DFT results

Sr2AuIn (P21/m) by r2SCAN -> absorption of a small sphere in water (400 to 700 nm) 44 μm²/μm³, absorption of a small sphere in water (700 to 1350 nm) 5.8 μm²/μm³
Ni15ZnSn4 (P4/mmm) by r2SCAN -> field gradient Vzz (Zn) 0.99 ×10²¹ V/m², field gradient's asymmetry (Zn) 0.00, quadrupole coupling size (Zn) 2.92 MHz, highest NQR line (Zn) 0.875 MHz
Ho6RhBi2 (P-62m) by r²SCAN+rVV10 -> sizes of spin moments without 4f moments (with spin-orbit coupling, Rh) 0.15 μB, net spin moment without 4f moments (with spin-orbit coupling) 2.98 μB per formula unit
Ba5(BO3)3F (Pnma) by r2SCAN -> highest phonon frequency 1311 cm-1, highest longitudinal phonon frequency at gamma 1311 cm-1, mean phonon frequency 400 cm-1, Debye temperature of the mean phonon frequency 767 K, widest phonon gap 285 cm-1, zero point energy 74.4 meV/atom
ferroelectric orthorhombic HfO2 (100) covered by cubic LaNi2 (100) by r²SCAN+rVV10 with HSE06 band edges (remark: this method failed a lab check: a barrier's change between two metals on one substrate) -> electron barrier 1.28 eV, hole barrier 4.76 eV
melilite-type La2Be2GeO7 by r2SCAN -> lattice thermal conductivity along a at 300 K by the Boltzmann equation in r2SCAN 6.72 W/(m K), lattice thermal conductivity along b at 300 K by the Boltzmann equation in r2SCAN 6.72 W/(m K), lattice thermal conductivity along c at 300 K by the Boltzmann equation in r2SCAN 7.06 W/(m K), free path beyond which half of the heat is carried at 300 K by the Boltzmann equation in r2SCAN 84.8 nm, mean lattice thermal conductivity with one isotope of each element at 300 K by the Boltzmann equation in r2SCAN 6.85 W/(m K), share of the heat-carrying phonons' scattering that is by four-phonon collisions at 300 K by the Boltzmann equation in r2SCAN 4.4 %
KAg2PS4 (I-42m), r²SCAN-relaxed geometry by HISS -> calculated band gap 2.84 eV; vs observed: band gap 2.92 eV (powder, optical absorption edge)
Ir2AlGa (Fm-3m), lattice parameters set to Ir2ZnGa values by WC -> density of states within about 0.2 eV of the Fermi level 0.421 states/eV per atom, mean Fermi velocity 3.675 10⁵ m/s
YMg3Ag4 (P4/mmm) by r2SCAN -> absorption of a small sphere in water (400 to 700 nm) 24 μm²/μm³, absorption of a small sphere in water (700 to 1350 nm) 4.0 μm²/μm³
LaVF5 (C2/c) by r²SCAN+U -> mean field temperature 1.4 K, Curie Weiss temperature 1.4 K, magnon bandwidth 0.48 meV
YSe3O9 (Cc) by HSE06 -> sizes of the largest moments within atomic spheres (O) 0.30 μB
Mg2Cu2Zn (C2/c) by r2SCAN -> formation energy -0.11 eV per atom
AgBiSeF2 (Cmcm) by HSE06 -> calculated band gap 2.65 eV
Re3Se4Cl (P-1) by HSE06 -> calculated layer band gap 1.91 eV
N2TeS2 (C2/m) by r²SCAN+rVV10 -> bulk modulus 17 GPa
Y2MgGe2 (P4/mbm) by HSE06+SOC -> undoped Seebeck coefficient (300 K) 1 μV/K, undoped Seebeck coefficient (600 K) 3 μV/K, undoped Seebeck coefficient (900 K) 5 μV/K
Sr4CoTaO8 (Cmmm) by r²SCAN+U -> bulk modulus 141 GPa
Ag2Ga2TeS3 (C2), cobalt substituting for gallium (Co_Ga), under the most favorable growth conditions for the defect by r²SCAN with HSE06 band edges -> formation energy with Fermi level in mid gap 0.56 eV
ZrPt6Sn (P4/mmm) by r2SCAN (remark: metallic, and in good metals electrons carry most of the heat) -> bulk over shear modulus 2.83, longitudinal sound speed 4.35 km/s, transverse sound speed 2.13 km/s, mean sound speed 2.39 km/s, Debye temperature 281 K, minimum lattice thermal conductivity 0.75 W/(m K)
Zr6Al2P (P-62m) by PBEsol -> density of states within about 0.4 eV of the Fermi level 1.024 states/eV per atom
Si2SeS3 (Cm) by r2SCAN -> mean electronic permittivity 4.10, mean static permittivity 5.3, mean polar phonon 64 meV, mean phonon 35 meV
TiMnRhSi (F-43m) by r2SCAN -> mean longitudinal polar phonon 49 meV
AlAsO4 (I41/amd) by MS0 (remark: doubtful) -> hole mass (harmonic mean over directions) 1.634 m_e
12R-Cs2NaFeF6 by r²SCAN+U -> mean Bader charge (Cs) 0.92 e, mean Bader charge (Na) 0.90 e, mean Bader charge (Fe) 2.12 e, mean Bader charge (F) -0.81 e
Mg2Si2As3P (C2), p-type transport by r²SCAN+SOC -> Seebeck coefficient at 600 K (doping 1e+18 per cm³) 600 μV/K, Seebeck coefficient at 600 K (doping 1e+19 per cm³) 408 μV/K, Seebeck coefficient at 600 K (doping 1e+20 per cm³) 249 μV/K, Seebeck coefficient at 600 K (doping 1e+21 per cm³) 127 μV/K
Ti4ZnN2 (Cmcm) by r2SCAN -> elastic constant (C44) 105 GPa, elastic constant (C55) 141 GPa, elastic constant (C66) 163 GPa
Ir3Si (P4/mmm) by PBEsol -> density 18.61 g/cm³, mean distance to the nearest neighbour 2.569 Å, lattice constant a 2.767 Å, lattice constant c 7.047 Å, mean distance from the Ir site to its first shell of neighbours 2.732 Å; vs observed: Ir3Si (SeTl type, I4/mcm): density 18.52 g/cm³
Ba7Al4Ge9(111) surface (Fmm2), top layer BaGe, then Ge by r2SCAN -> work function 2.63 eV
Cs2Li3At5(010) surface (C2/m), film thickness 9.6 Å by HSEsol -> calculated smallest direct gap 3.853 eV
Y6RhAl2 (P-62m) by r2SCAN -> states at the Fermi level per eV per atom of its element (Y 4d) 0.92, states at the Fermi level per eV per atom of its element (Rh 4d) 0.33, states at the Fermi level per eV per atom of its element (Al 3p) 0.69
Ir2HfGa (I4/mmm) by r2SCAN -> nearest neighbours (Ir–Ga) 2.75 Å, nearest neighbours (Ir–Hf) 2.75 Å
chlormanganokalite (K4MnCl6), (05-54) surface by r²SCAN+U+rVV10 -> surface energy 0.35 J/m²